Crystal	Space group	Case	Method	Result	experiment
Rb$_3$Ti$_3$O(PO$_4$)$_3$(P$_2$O$_7$)	No. 29	-	revPBE+D3	lattice constant a 18.433 Å; lattice constant b 6.349 Å; lattice constant c 14.892 Å	a = 18.297, b = 6.304, c = 14.794 Å (orthorhombic, single crystal, 296.15 K, single-crystal XRD, on the paper's own axes)
B33 HfPt	Cmcm	-	vdW-DF-cx	lattice constant a 3.352 Å; lattice constant b 10.246 Å; lattice constant c 4.269 Å	-
CeTe$_3$	No. 63	-	vdW-DF3-opt2	lattice constant a 4.397 Å; lattice constant b 25.371 Å; lattice constant c 4.403 Å	b = 26.02 Å (single crystal, X-ray diffraction, on the paper's own axes)
double perovskite MgLa$_2$GeO$_6$	-	biaxially strained by -2% in the (0001) plane	HSE06	lattice constant a 5.404 Å; lattice constant c 13.46 Å; density 6.892 g/cm³; mean distance to the nearest neighbour 1.995 Å; shortest distance from La to its first shell of neighbours 2.406 Å; longest distance from La to its first shell of neighbours 2.406 Å	-
NaZr$_2$VF$_{11}$	No. 12	chlorine atom occupying a fluorine lattice site (site 4 of 5), 1 out of 22	r²SCAN	lattice constant a 9.337 Å; lattice constant b 6.756 Å; lattice constant c 7.783 Å; mean distance from the doped site to its nearest neighbour 2.394 Å; change in volume per atom 1.968 %	-
Ba$_3$Fe$_2$PbO$_9$	No. 164	-	r²SCAN	lattice constant a 5.729 Å; lattice constant c 7.035 Å; density 7.266 g/cm³; mean distance to the nearest neighbour 2.138 Å	-
smithsonite (ZnCO$_3$)	-	-	SCAN	lattice constant a 4.640 Å; lattice constant c 14.903 Å	a = 4.653, c = 15.025 Å (diffraction)
Sc$_5$Bi$_4$Se	No. 71	-	r²SCAN	lattice constant a 4.160 Å; lattice constant b 5.932 Å; lattice constant c 20.95 Å; density 7.319 g/cm³; mean distance to the nearest neighbour 2.923 Å	-
Hg4SSeTe2	I-42m	-1.2% uniaxial strain along [110]	r²SCAN	lattice constant a 6.290 Å; lattice constant c 12.70 Å; density 7.727 g/cm³; mean distance to the nearest neighbour 2.666 Å; shortest distance from Hg to its first shell of neighbours 2.598 Å; longest distance from Hg to its first shell of neighbours 2.814 Å	-
Al2Ga2BP5	R3m	R3m order with 43% unlike pairs	HSE06	lattice constant a 3.739 Å; lattice constant c 46.16 Å; density 3.201 g/cm³; mean distance to the nearest neighbour 2.239 Å	-
BaMgAuAg	R3m	-	r²SCAN	lattice constant a 4.770 Å; lattice constant c 16.88 Å	-
alpha-Sn	No. 227	lutetium substitutional, 3.12% Lu doping	r²SCAN	lattice constant a 6.594 Å; mean distance from the doped site to its 4 nearest neighbours 2.952 Å; change in volume per atom 1.263 %	-